Within r2SCAN with HSE06 band edges, Zn_i in Rb2ZnH4 in Pnma is found to have an E_ZPL (electron capture, initial charge +1) of 2.81 eV, an E_rel (e⁻ capture at q = +1) of 1.72 eV, a mean energy of the phonons coupled to electron capture by a center of charge +1 of 47 meV, a classical energy barrier to non-radiative electron capture by the defect in charge state +1 of 0.17 eV, a PL band maximum ħω_max for radiative capture of a CBM electron in charge state +1 of 1.09 eV and an emission linewidth at 300 K for electron capture by the +1 charge state of 0.79 eV.
Within HSE, LaAg4Si2 in I4/mmm is found to have a calculated band gap of 0.00 eV.
Within r²SCAN, ZrP2O7 (zirconium pyrophosphate) in Pnnm is found to have an energy above the hull (EAH) of 19 meV per atom, a cohesive energy (E_coh) of 6.07 eV atom⁻¹ and a volumetric mass density of 2.81 g/cm^3. Experiment gives ZrP2O7 (cubic, Pa-3) a density of 3.135 g/cm³.
ε-dititanium nitride in P4_2/mnm (biaxially strained by -2% in the (110) plane) was studied in r²SCAN, where its mean atomic volume equals 11.9 Å3/atom. When unstrained Ti2N (P42/mnm) is measured, the volume is 12.37 Å³/atom (diffraction).